We ran HSE06 on Zn$_{3}$CdSe$_{2}$Te$_{2}$ (space group R3m) (under uniaxial strain of +0.75% in the [11$\bar{2}$0] direction) and found that its length of lattice vector a is 4.252 angstrom, its c is 42.06 angstrom, its D$_{calc}$ is 5.431 g/cm³, its mean nearest-neighbor separation is 2.565 angstrom, its smallest first-neighbour distance of tellurium is 2.632 angstrom and its largest Te–ligand distance in the first coordination shell is 2.756 angstrom.
We ran r²SCAN on Zn$_{3}$Pt$_{5}$ (space group Cmmm) (under uniaxial strain of -2% in the [001] direction) and found that its length of lattice vector a is 7.453 angstrom, its b lattice parameter is 8.003 angstrom, its c is 3.893 angstrom, its D$_{calc}$ is 16.76 g/cm³, its mean nearest-neighbor separation is 2.655 angstrom and its smallest first-neighbour distance of platinum is 2.583 angstrom.
We ran r²SCAN on GeSi$_{3}$C$_{3}$Sn (space group P1) and found that its length of lattice vector a is 3.315 angstrom, its b lattice parameter is 5.948 angstrom and its c is 11.73 angstrom.
Measurements on TlSbS2 (P-1) find a = 6.123, b = 6.293, c = 11.838 Å (on the paper's own axes). We ran r2SCAN0 on weissbergite (TlSbS$_{2}$) and found that its length of lattice vector a is 6.252 angstrom, its b lattice parameter is 6.484 angstrom, its c is 11.860 angstrom, its α is 100.87 degrees, its β is 98.19 degrees and its unit-cell parameter γ is 104.13 degrees.
We ran PBEsol on F at the O position (F$_{\mathrm{O}}$) in YAsO (space group Cm) (1 in every 10 substituted) and found that its length of lattice vector a is 5.532 angstrom, its b lattice parameter is 13.97 angstrom, its c is 3.912 angstrom, its mean dopant-site bond length (CN = 4) is 2.360 angstrom and its atomic volume change ΔΩ/Ω$_{0}$ is -0.703 %.
When NaH$_{3}$Se$_{2}$O$_{6}$ (space group P2$_{1}$/c) is calculated with r²SCAN, the length of lattice vector a is 5.804 angstrom, the b lattice parameter is 4.853 angstrom, the c is 11.564 angstrom and the β is 118.19 degrees.
When Na$_{2}$KCsTe$_{2}$ (space group P4mm) (+2.4% isotropic strain within the (110) plane) is calculated with HSE06, the length of lattice vector a is 5.228 angstrom, the c is 8.680 angstrom, the D$_{calc}$ is 3.315 g/cm³, the mean nearest-neighbor separation is 3.382 angstrom, the smallest first-neighbour distance of potassium is 3.782 angstrom and the largest K–ligand distance in the first coordination shell is 3.976 angstrom.
When ZrKTe$_{2}$ (space group R3m) is calculated with r²SCAN, the length of lattice vector a is 4.153 angstrom, the c is 25.42 angstrom, the D$_{calc}$ is 5.057 g/cm³ and the mean nearest-neighbor separation is 3.077 angstrom.
When Hg at the Ga position (Hg$_{\mathrm{Ga}}$) in Ga$_{2}$Ti$_{3}$O (space group P4$_{1}$32) (1 in every 8 substituted) is calculated with r²SCAN, the length of lattice vector a is 6.861 angstrom, the mean dopant-site bond length (CN = 12) is 2.827 angstrom and the atomic volume change ΔΩ/Ω$_{0}$ is 1.647 %.
Experimentally, Li2Se (Fm-3m) has a = 6.01 Å (cF12). When antifluorite Li$_{2}$Se (space group Fm$\bar{3}$m) is calculated with B3LYP, the length of lattice vector a is 6.026 angstrom.
When B at the Ge position (B$_{\mathrm{Ge}}$) in Cd$_{2}$GeAs$_{4}$ (space group Pnma) (1 in every 4 substituted) is calculated with r²SCAN, the length of lattice vector a is 7.206 angstrom, the b lattice parameter is 7.354 angstrom, the c is 12.67 angstrom, the mean dopant-site bond length (CN = 4) is 2.131 angstrom and the atomic volume change ΔΩ/Ω$_{0}$ is -3.324 %.
When C$_{7}$H$_{8}$N$_{4}$S (space group P2$_{1}$) is calculated with HSE06+D3, the length of lattice vector a is 4.441 angstrom, the b lattice parameter is 5.284 angstrom, the c is 17.39 angstrom, the D$_{calc}$ is 1.471 g/cm³, the mean nearest-neighbor separation is 1.188 angstrom and the β (conventional cell) is 94.09 degrees.